Compound  Symmetry  Theory  Isotropic shear modulus [GPa]  E_iso [GPa]  Isotropic Poisson ratio ν  Elastic stiffness coefficient c11 [GPa]  Elastic stiffness coefficient c12 [GPa]  Elastic stiffness coefficient c13 [GPa]  lab value
zinc blende mercury(II) selenide  -  revPBE  13.9  37.0  0.336  47.5  32.5  32.5  shear modulus = 14.8 GPa (isotropic average of measured elastic constants), Poisson's ratio = 0.361 (isotropic average of measured elastic constants), C11 = 61 GPa (cubic), C12 = 46.4 GPa (ultrasonic)
Ca2Fe2O5  Pnma  r2SCAN+D4  58.9  155  0.315  211  96.6  98.3  -
chalcopyrite CdGeAs2  I-42d  HSE06  32.4  82.6  0.277  94.0  45.5  48.1  shear modulus = 29.5 GPa, Young's modulus = 76.2 GPa, Poisson's ratio = 0.32, C11 = 98 GPa (single crystal), C12 = 59.6 GPa (chalcopyrite, single crystal, 290 K, ultrasonic wave velocity), C13 = 59.7 GPa (chalcopyrite, single crystal, 290 K, ultrasonic wave velocity)
half-Heusler CoZrSb  F-43m  r²SCAN  86.1  216  0.254  293  72.6  72.6  Young's modulus = 207 GPa (half-Heusler, polycrystal, spark plasma sintered, PEM)